Simulation summary

[GGA-PBEsol] Al3Ga2N3P2 (No. 160), indium dopant on an aluminum site (In_{Al}) (next to 1 N), 1 in every 12 substituted: electronic density of states near the Fermi level (within about 0.4 eV) = 0.110 states/eV per atom
[GGA-PBEsol] NiK3O2 (No. 136), biaxially strained by -2% in the (110) plane (remark: doubtful: the average over energy may be far from the value at the Fermi level itself, and can even change the other way): electronic density of states near the Fermi level (within about 0.4 eV) = 0.470 states/eV per atom
[HSE] FeCo3Ni3 (P63/m), -3.6% biaxial strain in the (0001) plane, other dimensions held: electronic density of states near the Fermi level (within about 0.4 eV) = 0.273 states/eV per atom, spin polarization P close to the Fermi level = -28.04 %, maximum site-projected spin moment = 3.148 μ_B
[GGA-PBEsol] RuMnP4 (No. 10): electronic density of states near the Fermi level (within about 0.4 eV) = 0.441 states/eV per atom, spin polarization P close to the Fermi level = -42.22 %, maximum site-projected spin moment = 0.939 μ_B
[HSE] BaScP2O8 (P-3m1): electronic density of states near the Fermi level (within about 0.4 eV) = 0.562 states/eV per atom
[GGA-PBEsol] Ag6SrBa2 (No. 162), neutral hydrogen interstitial (H_{i}), 27-atom simulation cell: electronic density of states near the Fermi level (within about 0.4 eV) = 0.387 states/eV per atom
[DFT-LDA] NiMnBaAs2 (No. 22): electronic density of states near the Fermi level (within about 0.4 eV) = 0.798 states/eV per atom, spin polarization P close to the Fermi level = 11.54 %, maximum site-projected spin moment = 2.545 μ_B
[GGA-PBEsol] MgRhCo2C (P4/mmm): electronic density of states near the Fermi level (within about 0.4 eV) = 0.799 states/eV per atom, spin polarization P close to the Fermi level = -35.74 %, maximum site-projected spin moment = 0.510 μ_B
[r²SCAN] AgPt2Pd2Sr (No. 44): electronic density of states near the Fermi level (within about 0.4 eV) = 0.556 states/eV per atom, highest Γ-point phonon frequency of the simulation cell = 246.3 cm-1, mixing enthalpy with respect to F-43m SrPd4Ag and F-43m SrPt4Ag = -4.508 meV/atom
[GGA-PBEsol] Nb2AlC MAX phase (P63/mmc): electronic density of states near the Fermi level (within about 0.4 eV) = 0.355 states/eV per atom
[GGA-PBEsol] SnGaZr4N2 (No. 187), neutral vacant nitrogen site (Va_{N}), 32-atom simulation cell: electronic density of states near the Fermi level (within about 0.4 eV) = 0.501 states/eV per atom
[r²SCAN] PbTiScN (No. 164), ordered, space group P-3m1, 0% unlike pairs: electronic density of states near the Fermi level (within about 0.4 eV) = 0.476 states/eV per atom
[MS-PBEl] Ni3Mg2B (No. 166), platinum dopant on a nickel site (Pt_{Ni}), 1 in every 12 substituted: electronic density of states near the Fermi level (within about 0.4 eV) = 0.417 states/eV per atom
[BLYP] Co7Rh5 (No. 156), silver dopant on a rhodium site (Ag_{Rh}) (site 4 of 5), Ag doping level: 20%: electronic density of states near the Fermi level (within about 0.4 eV) = 1.206 states/eV per atom, spin polarization P close to the Fermi level = -19.26 %, total spin magnetic moment of the cell = 13.02 μ_B, maximum site-projected spin moment = 1.802 μ_B
[HSE] BaCa3Pd8 (P3m1): electronic density of states near the Fermi level (within about 0.4 eV) = 0.229 states/eV per atom
[GGA-PBEsol] AlCo2Ti (No. 123): electronic density of states near the Fermi level (within about 0.4 eV) = 0.753 states/eV per atom, spin polarization P close to the Fermi level = 10.10 %, maximum site-projected spin moment = 0.252 μ_B [experiment: AlCo2Ti (Fm-3m): ordered moment = 0.35 μB (for Co)]
[DFT-LDA] SnCu2SiAs4 (No. 121): electronic density of states near the Fermi level (within about 0.4 eV) = 0.371 states/eV per atom
[HSE] CoTiSi (No. 189), vanadium dopant on a titanium site, 1 in every 9 substituted: electronic density of states near the Fermi level (within about 0.4 eV) = 0.311 states/eV per atom, spin polarization P close to the Fermi level = -1.58 %, total spin magnetic moment of the cell = 10.66 μ_B, maximum site-projected spin moment = 1.600 μ_B
[r²SCAN] NiY2Si3 (No. 191), neutral boron interstitial (B_{i}), 24-atom simulation cell: electronic density of states near the Fermi level (within about 0.4 eV) = 0.330 states/eV per atom
[HSE] YbH2O2Cl (No. 11), hafnium dopant on an ytterbium site (Hf_{Yb}), Hf doping level: 25%: electronic density of states near the Fermi level (within about 0.4 eV) = 0.284 states/eV per atom
[r2SCAN+rVV10] SnIn2AgAu2 (No. 115), lithium dopant on a gold site (Li_{Au}), 1 in every 8 substituted: electronic density of states near the Fermi level (within about 0.4 eV) = 0.339 states/eV per atom
[r2SCAN+SOC] VTi7C4 (No. 160), zirconium dopant on a titanium site (Zr_{Ti}) (site 2 of 3), Zr doping level: 7.14%: electronic density of states near the Fermi level (within about 0.4 eV) = 0.593 states/eV per atom
[GGA-PBEsol] Cu2CeLaSi2 (No. 187), 2/2 SL: electronic density of states near the Fermi level (within about 0.4 eV) = 1.659 states/eV per atom, spin polarization P close to the Fermi level = 34.24 %, Voigt–Reuss–Hill shear modulus = 44.50 GPa, Hill-averaged Young's modulus = 114.9 GPa, maximum site-projected spin moment = 0.476 μ_B, isotropic Poisson ratio (VRH) = 0.291
[r2SCAN+SOC] WNb6TaC4 (No. 156), (0001)-plane biaxial strain: +1%, cell clamped out of plane: electronic density of states near the Fermi level (within about 0.4 eV) = 0.383 states/eV per atom
[r²SCAN] CuRh2Si (No. 123), neutral rhodium antisite on the copper site (Rh_{Cu}), 32-atom simulation cell: electronic density of states near the Fermi level (within about 0.4 eV) = 0.572 states/eV per atom
[r²SCAN] SrRhGeSi2 (I4mm), neutral Rh vacancy, 25-atom cell: electronic density of states near the Fermi level (within about 0.4 eV) = 0.351 states/eV per atom
[DFT-LDA] Ca3MgN (Pm-3m), O substituting for N, 1 in 7: electronic density of states near the Fermi level (within about 0.4 eV) = 0.666 states/eV per atom
[rev-vdW-DF2] VTa5CN5 (No. 156): electronic density of states near the Fermi level (within about 0.4 eV) = 0.295 states/eV per atom
[HSE] Zr3N2S (No. 194): electronic density of states near the Fermi level (within about 0.4 eV) = 0.229 states/eV per atom
[r2SCAN+SOC] BiSn3Ag4Ba2 (No. 115), indium dopant on a tin site (In_{Sn}) (4-fold site), 1 in every 12 substituted: electronic density of states near the Fermi level (within about 0.4 eV) = 0.437 states/eV per atom
[vdW-DF2] molybdenum mononitride (No. 194), iron dopant on a molybdenum site (Fe_{Mo}) (site 2 of 2), 1 in every 16 substituted: electronic density of states near the Fermi level (within about 0.4 eV) = 0.417 states/eV per atom, spin polarization P close to the Fermi level = 0.63 %, total spin magnetic moment of the cell = 3.751 μ_B, maximum site-projected spin moment = 3.035 μ_B
[HISS] TiMoWO9 (P4mm): electronic density of states near the Fermi level (within about 0.4 eV) = 0.140 states/eV per atom, spin polarization P close to the Fermi level = -91.91 %, maximum site-projected spin moment = 0.693 μ_B